Q: What does DFT (PBEsol) give for wurtzite InN in P63mc (-0.5% uniaxial strain along [0001])?
A: The arithmetic mean of the Voigt and Reuss shear moduli is 53.57 GPa, the E_VRH is 142.0 GPa, the C11 is 214.6 GPa, the C12 is 107.2 GPa, the C13 is 90.01 GPa and the C33 is 217.9 GPa.
Measurements on InN (P63mc) find a C11 of 225 GPa (film, grazing-incidence inelastic x-ray scattering), a C13 of 108 GPa (film, grazing-incidence inelastic x-ray scattering) and a C33 of 265 GPa (film, grazing-incidence inelastic x-ray scattering). Measurements on unstrained InN (wurtzite, P63mc) find a C12 of 104 GPa (300 K).

Q: What does PET-OMAD-S (machine-learned potential) give for FK in Fm-3m?
A: The arithmetic mean of the Voigt and Reuss shear moduli is 17.92 GPa, the E_VRH is 45.14 GPa, the C11 is 66.08 GPa, the C12 is 13.95 GPa, the C44 is 13.88 GPa and the highest Γ-point phonon frequency of the simulation cell is 195.6 cm⁻¹.
In the lab, FK (Fm-3m) shows a shear modulus of 16.4 GPa, a Young's modulus of 41 GPa, a C11 of 65.6 GPa (NaCl structure, single crystal, 298 K, adiabatic, ultrasonic), a C12 of 15 GPa (cubic, single crystal, 298 K) and a C44 of 12.5 GPa (rocksalt).

Q: What does PET-OMat-S+D3(BJ) (machine-learned potential) give for Bi2Sb2SeTe5 in P2/m?
A: The arithmetic mean of the Voigt and Reuss shear moduli is 17.22 GPa, the E_VRH is 45.07 GPa and the polycrystalline Poisson's ratio ν (Hill average) is 0.309.

Task: estimate the DFT (PBEsol) result for ordered ZnS0.5Se0.5 in P3m1.
Answer: arithmetic mean of the Voigt and Reuss shear moduli 30.67 GPa, E_VRH 80.42 GPa, C11 114.1 GPa, C12 53.49 GPa and C13 41.79 GPa

Task: estimate the SevenNet-l3i5 (machine-learned potential) result for GdAgPb in P63/mmc.
Answer: arithmetic mean of the Voigt and Reuss shear moduli 22.47 GPa, E_VRH 59.91 GPa, C11 105.9 GPa, C12 55.75 GPa, C13 44.68 GPa and C33 62.69 GPa

Q: What does DFT-LDA give for BN in P-6m2?
A: The arithmetic mean of the Voigt and Reuss shear moduli is 105.1 GPa, the E_VRH is 257.6 GPa, the C11 is 969.8 GPa, the C12 is 239.8 GPa, the C13 is -0.29 GPa and the C33 is 41.74 GPa.
Measurements on BN (cubic (c-BN), F-43m) find a shear modulus of 405 GPa. Measurements on BN (phase not stated) find a Young's modulus of 83 GPa (ceramic, hot pressed, about 5% porosity).

Task: estimate the DFT (PBEsol) result for calcite-type BGaO3.
Answer: arithmetic mean of the Voigt and Reuss shear moduli 107.2 GPa, E_VRH 273.2 GPa, C11 427.4 GPa, C12 160.4 GPa and C13 108.7 GPa

Task: estimate the MACE-MPA-0 (machine-learned potential) result for Bi2O2Se in I4/mmm.
Answer: arithmetic mean of the Voigt and Reuss shear moduli 18.12 GPa, E_VRH 50.89 GPa, C11 149.2 GPa, C12 79.08 GPa, C13 54.00 GPa and C33 129.6 GPa
In the lab, it shows a Young's modulus of 59.9 GPa.

Q: What does DFT (PBEsol) give for LiAsF6 in R-3?
A: The arithmetic mean of the Voigt and Reuss shear moduli is 17.63 GPa, the E_VRH is 40.07 GPa, the C11 is 35.02 GPa, the C12 is -1.36 GPa and the C13 is 14.05 GPa.

Task: estimate the DFT (r2SCAN) result for BeCd3S2Se2 in Cmm2.
Answer: arithmetic mean of the Voigt and Reuss shear moduli 22.39 GPa, E_VRH 59.96 GPa, polycrystalline Poisson's ratio ν (Hill average) 0.339, polycrystalline longitudinal elastic wave velocity vl 4.300 km s⁻¹ and aggregate shear-wave velocity VS 2.123 km s⁻¹

Task: estimate the DFT (PBEsol) result for ordered In0.5Ga0.5P in P3m1 (+3.6% uniaxial strain along [0001]).
Answer: arithmetic mean of the Voigt and Reuss shear moduli 39.34 GPa, E_VRH 98.24 GPa, C11 124.1 GPa, C12 43.64 GPa and C13 26.83 GPa

Q: What does DFT (PBEsol) give for dolomite-type MgCdC2O6 in R-3?
A: The arithmetic mean of the Voigt and Reuss shear moduli is 49.36 GPa, the E_VRH is 128.7 GPa, the highest Γ-point phonon frequency of the simulation cell is 1422 cm⁻¹, the alloy formation enthalpy from the R-3c parent compounds CdCO3 and MgCO3 is -6.362 meV atom⁻¹, the polycrystalline Poisson's ratio ν (Hill average) is 0.303 and the polycrystalline longitudinal elastic wave velocity vl is 6.501 km s⁻¹.

Task: estimate the DFT (PBEsol) result for 2H-SiC in P63mc (+3% biaxial strain in the (0001) plane).
Answer: arithmetic mean of the Voigt and Reuss shear moduli 173.9 GPa, E_VRH 393.4 GPa, C11 422.8 GPa, C12 60.04 GPa and C13 36.38 GPa
Measurements on unstrained SiC (phase not stated) find a Young's modulus of 470 GPa (whisker). Measurements on unstrained SiC (α, P63mc) find a shear modulus of 197 GPa.

Q: What does MACE-MPA-0 (machine-learned potential) give for MoAl2 in P6/mmm?
A: The arithmetic mean of the Voigt and Reuss shear moduli is 55.66 GPa, the E_VRH is 149.7 GPa, the C11 is 234.6 GPa, the C12 is 158.0 GPa, the C13 is 72.99 GPa and the C33 is 369.6 GPa.

Q: What does SevenNet-l3i5 (machine-learned potential) give for IrPtW2 in Pmm2?
A: The arithmetic mean of the Voigt and Reuss shear moduli is 55.65 GPa, the E_VRH is 157.8 GPa, the polycrystalline Poisson's ratio ν (Hill average) is 0.418, the polycrystalline longitudinal elastic wave velocity vl is 4.396 km s⁻¹, the aggregate shear-wave velocity VS is 1.653 km s⁻¹ and the Debye characteristic temperature from elastic data is 224.5 K.

Q: What does PET-OMat-S (machine-learned potential) give for ordered Sc0.5In0.5N in P4/mmm (1 + 1 superlattice)?
A: The arithmetic mean of the Voigt and Reuss shear moduli is 111.2 GPa, the E_VRH is 275.9 GPa, the polycrystalline Poisson's ratio ν (Hill average) is 0.240, the polycrystalline longitudinal elastic wave velocity vl is 7.173 km s⁻¹, the aggregate shear-wave velocity VS is 4.193 km s⁻¹ and the Debye characteristic temperature from elastic data is 599.3 K.